Laboratory data

composition, source, unit-cell volume
"Nd2O3 (cubic, Ia-3, Z = 16)", measured, "1349 Å³, or 16.87 Å³ per atom"
"IrMn3 (γ', ordered Cu3Au type, Pm-3m, 4 atoms per cell)", measured, "54.61 Å³, or 13.65 Å³ per atom"
"SrTl (CsCl type, Pm-3m, 2 atoms per cell)", measured, "65.16 Å³, or 32.58 Å³ per atom"
"Co3Sn2S2 (R-3m, hexagonal axes, 21 atoms per cell, powder neutron diffraction at room temperature)", measured, "329.9 Å³, or 15.71 Å³ per atom"
"CsGdMnSe3 (Cmcm, Z = 4, single crystal, 153 K, single-crystal X-ray diffraction)", measured, "743.5 Å³, or 30.98 Å³ per atom"
"ZnPH3CO4 (R-3, hexagonal axes, Z = 18, 296 K, diffraction)", measured, "1719 Å³, or 9.55 Å³ per atom"
"RbTmO2 (α-NaFeO2 type, R-3m, hexagonal axes, 12 atoms per cell)", measured, "198.8 Å³, or 16.57 Å³ per atom"
"BaB6 (Pm-3m, 7 atoms per cell)", measured, "77.41 Å³, or 11.06 Å³ per atom"
"CaH13C3PO11 (P21, 58 atoms per cell, 85 K, diffraction)", measured, "539.8 Å³, or 9.31 Å³ per atom"
"SbP2N3SCl10 (Pnma, Z = 4, diffraction)", measured, "1784 Å³, or 26.23 Å³ per atom"
"MgH4N2 (I41/acd, Z = 32, diffraction)", measured, "2167 Å³, or 9.67 Å³ per atom"
"SbBr3 (Pnma, 16 atoms per cell, diffraction)", measured, "548.9 Å³, or 34.31 Å³ per atom"
"Pb9As4S15 (gratonite, R3m, hexagonal axes, 84 atoms per cell)", measured, "2122 Å³, or 25.26 Å³ per atom"
"CuPC2O6 (Pbca, 80 atoms per cell, diffraction)", measured, "999.1 Å³, or 12.49 Å³ per atom"
"LaC2 (cubic, KCN type, Fm-3m, 12 atoms per cell, 1423 K, neutron diffraction)", measured, "218.2 Å³, or 18.18 Å³ per atom"
"Fe2O3 (β, cubic, Ia-3, 80 atoms per cell)", measured, "831.6 Å³, or 10.40 Å³ per atom"